| Crystal | Theory | Highest energy above the Pourbaix hull per Mn atom at pH 14 for potentials from 0.6 to 1.5 V [eV] |
|---|---|---|
| 4H-SrMnO₃ | derived from a Pourbaix diagram (r2SCAN+rVV10, with tabulated energies of ions and oxides) | 0.62 |